Computed values

Task: estimate the r2SCAN result for Ru₈CrTi₃Zr₁₂O₄ (space group No. 166).
Answer: modulus of elasticity in shear 83 GPa and Young's modulus of elasticity 219 GPa

Task: estimate the r2SCAN result for TlBSe3 (space group Cc).
Answer: modulus of elasticity in shear 9.9 GPa, Young's modulus of elasticity 25.8 GPa, negative ratio of transverse to axial strain 0.30, mass density 5.97 g/cm^3, inverse volume compressibility 19.2 GPa and universal elastic anisotropy index 3.5

Q: What does r2SCAN give for Al₂Co₂Si (space group No. 164)?
A: The modulus of elasticity in shear is 105 GPa and the Young's modulus of elasticity is 264 GPa.

Task: estimate the r2SCAN result for ZnAu₇ (space group No. 225).
Answer: modulus of elasticity in shear 15.5 GPa, Young's modulus of elasticity 45.1 GPa, negative ratio of transverse to axial strain 0.45, mass density 17.5 g/cm^3, inverse volume compressibility 149 GPa and universal elastic anisotropy index 0.76

Task: estimate the r2SCAN result for Sc₆CuN₄ (space group No. 139).
Answer: modulus of elasticity in shear 103 GPa and Young's modulus of elasticity 252 GPa

Task: estimate the r²SCAN+rVV10 result for tantalum oxytrifluoride (space group No. 63).
Answer: modulus of elasticity in shear 55.1 GPa, Young's modulus of elasticity 134 GPa, negative ratio of transverse to axial strain 0.21, mass density 6.60 g/cm^3, inverse volume compressibility 43.3 GPa and universal elastic anisotropy index 6.5

Task: estimate the r2SCAN result for IrCrSc₂O₈ (space group No. 65).
Answer: modulus of elasticity in shear 91.9 GPa, Young's modulus of elasticity 240 GPa, negative ratio of transverse to axial strain 0.31, mass density 5.78 g/cm^3, inverse volume compressibility 201 GPa and universal elastic anisotropy index 2.4

Task: estimate the r²SCAN+rVV10 result for ordered SrBr₁.₆Cl₀.₄ (space group No. 85).
Answer: modulus of elasticity in shear 16.0 GPa, Young's modulus of elasticity 41.0 GPa, negative ratio of transverse to axial strain 0.28, mass density 4.20 g/cm^3, inverse volume compressibility 30.4 GPa and universal elastic anisotropy index 0.21

Task: estimate the r²SCAN+U+rVV10 result for K2VO(SeO4)2 (space group Cc).
Answer: modulus of elasticity in shear 16 GPa and Young's modulus of elasticity 41 GPa

Q: What does r²SCAN+U give for TcNi₄Mg₁₂LiO₁₈ (space group No. 129)?
A: The modulus of elasticity in shear is 119 GPa and the Young's modulus of elasticity is 290 GPa.

Task: estimate the r²SCAN+U result for TaFeMn₂O₆ (space group No. 146).
Answer: modulus of elasticity in shear 75.8 GPa, Young's modulus of elasticity 200 GPa, negative ratio of transverse to axial strain 0.32, mass density 6.59 g/cm^3, inverse volume compressibility 180 GPa and universal elastic anisotropy index 0.15

Task: estimate the r²SCAN+U result for CuRbO₂ (space group No. 63).
Answer: modulus of elasticity in shear 16 GPa and Young's modulus of elasticity 42 GPa

Task: estimate the r²SCAN+rVV10 result for BiY₆As₃Se₂ (space group No. 12).
Answer: modulus of elasticity in shear 51.5 GPa, Young's modulus of elasticity 127 GPa, negative ratio of transverse to axial strain 0.23, mass density 6.15 g/cm^3, inverse volume compressibility 79.0 GPa and universal elastic anisotropy index 0.80

Q: What does r2SCAN give for CaMoB3 (space group P21/m)?
A: The modulus of elasticity in shear is 137 GPa, the Young's modulus of elasticity is 327 GPa, the negative ratio of transverse to axial strain is 0.19, the mass density is 4.86 g/cm^3, the inverse volume compressibility is 174 GPa and the universal elastic anisotropy index is 0.40.

Q: What does r2SCAN give for antifluorite magnesium silicide?
A: The modulus of elasticity in shear is 51.1 GPa, the Young's modulus of elasticity is 119 GPa, the negative ratio of transverse to axial strain is 0.16, the mass density is 2.00 g/cm^3, the inverse volume compressibility is 58.2 GPa and the universal elastic anisotropy index is 0.00.
When it is measured, the shear modulus is 47.6 GPa (single crystal, isotropic average of measured single-crystal elastic constants), the Young's modulus is 117 GPa, the Poisson's ratio is 0.18, the density is 1.9 g/cm³ and the bulk modulus is 55 GPa.

Q: What does r2SCAN give for Pd₃MgLa₂Si₄ (space group No. 115)?
A: The modulus of elasticity in shear is 55.6 GPa, the Young's modulus of elasticity is 143 GPa, the negative ratio of transverse to axial strain is 0.29, the mass density is 6.42 g/cm^3, the inverse volume compressibility is 111 GPa and the universal elastic anisotropy index is 0.30.

Task: estimate the r2SCAN result for La3MgZn4 (space group R-3m).
Answer: modulus of elasticity in shear 21.7 GPa, Young's modulus of elasticity 56.6 GPa, negative ratio of transverse to axial strain 0.31, mass density 5.94 g/cm^3, inverse volume compressibility 48.5 GPa and universal elastic anisotropy index 0.19

Q: What does r2SCAN give for YInB₂O₆ (space group No. 148)?
A: The modulus of elasticity in shear is 66.7 GPa, the Young's modulus of elasticity is 176 GPa, the negative ratio of transverse to axial strain is 0.32, the mass density is 4.77 g/cm^3, the inverse volume compressibility is 154 GPa and the universal elastic anisotropy index is 0.94.

Task: estimate the r²SCAN+rVV10 result for manganese bismuth telluride (space group No. 166).
Answer: modulus of elasticity in shear 18.9 GPa, Young's modulus of elasticity 47.5 GPa, negative ratio of transverse to axial strain 0.26, mass density 7.30 g/cm^3, inverse volume compressibility 30.9 GPa and universal elastic anisotropy index 0.83

Q: What does r²SCAN+rVV10 give for Y₄BTe₃ (space group No. 65)?
A: The modulus of elasticity in shear is 43.2 GPa, the Young's modulus of elasticity is 107 GPa, the negative ratio of transverse to axial strain is 0.24, the mass density is 5.79 g/cm^3, the inverse volume compressibility is 68.1 GPa and the universal elastic anisotropy index is 0.41.

Q: What does r2SCAN give for CuGd₂KSe₄ (space group No. 63)?
A: The modulus of elasticity in shear is 27 GPa and the Young's modulus of elasticity is 68 GPa.

Q: What does r2SCAN give for RhLa₂CaSr (space group No. 123)?
A: The modulus of elasticity in shear is 17.0 GPa, the Young's modulus of elasticity is 43.7 GPa, the negative ratio of transverse to axial strain is 0.29, the mass density is 4.45 g/cm^3, the inverse volume compressibility is 33.6 GPa and the universal elastic anisotropy index is 0.24.

Task: estimate the r2SCAN result for TaPd6Ag (space group P4/mmm).
Answer: modulus of elasticity in shear 64.0 GPa, Young's modulus of elasticity 172 GPa, negative ratio of transverse to axial strain 0.34, mass density 12.5 g/cm^3, inverse volume compressibility 181 GPa and universal elastic anisotropy index 1.3

Q: What does r2SCAN give for NiYbH₃ (space group No. 221)?
A: The modulus of elasticity in shear is 59.4 GPa, the Young's modulus of elasticity is 152 GPa, the negative ratio of transverse to axial strain is 0.28, the mass density is 9.20 g/cm^3, the inverse volume compressibility is 115 GPa and the universal elastic anisotropy index is 0.01.

Q: What does r2SCAN give for Cu₃Ni₂Ti₂ (space group No. 12)?
A: The modulus of elasticity in shear is 61.4 GPa, the Young's modulus of elasticity is 165 GPa, the negative ratio of transverse to axial strain is 0.34, the mass density is 7.73 g/cm^3, the inverse volume compressibility is 170 GPa and the universal elastic anisotropy index is 2.5.

Task: estimate the r2SCAN result for SrCaO₄H₂ (space group No. 11).
Answer: modulus of elasticity in shear 18 GPa and Young's modulus of elasticity 48 GPa

Task: estimate the r2SCAN result for AuAgTiHf (space group No. 99).
Answer: modulus of elasticity in shear 59.6 GPa, Young's modulus of elasticity 156 GPa, negative ratio of transverse to axial strain 0.31, mass density 12.1 g/cm^3, inverse volume compressibility 133 GPa and universal elastic anisotropy index 1.1

Q: What does r²SCAN+rVV10 give for SnLa₃O (space group No. 221)?
A: The modulus of elasticity in shear is 38.7 GPa, the Young's modulus of elasticity is 99.6 GPa, the negative ratio of transverse to axial strain is 0.29, the mass density is 7.17 g/cm^3, the inverse volume compressibility is 77.6 GPa and the universal elastic anisotropy index is 0.08.

Q: What does r2SCAN give for ZnCo₂Ti₃ (space group No. 123)?
A: The modulus of elasticity in shear is 78.1 GPa, the Young's modulus of elasticity is 199 GPa, the negative ratio of transverse to axial strain is 0.27, the mass density is 6.46 g/cm^3, the inverse volume compressibility is 146 GPa and the universal elastic anisotropy index is 0.32.

Task: estimate the r²SCAN+rVV10 result for Co₃Sr₂ (space group No. 164).
Answer: modulus of elasticity in shear 15.6 GPa, Young's modulus of elasticity 41.5 GPa, negative ratio of transverse to axial strain 0.33, mass density 4.59 g/cm^3, inverse volume compressibility 37.0 GPa and universal elastic anisotropy index 5.8

Task: estimate the r2SCAN result for GaMg₅ (space group No. 38).
Answer: modulus of elasticity in shear 16.4 GPa, Young's modulus of elasticity 43.6 GPa, negative ratio of transverse to axial strain 0.33, mass density 2.50 g/cm^3, inverse volume compressibility 43.3 GPa and universal elastic anisotropy index 0.84

Q: What does r2SCAN give for La4Ir3Ga (space group Pmm2)?
A: The modulus of elasticity in shear is 18.5 GPa, the Young's modulus of elasticity is 51.3 GPa, the negative ratio of transverse to axial strain is 0.39, the mass density is 10 g/cm^3, the inverse volume compressibility is 77.9 GPa and the universal elastic anisotropy index is 0.59.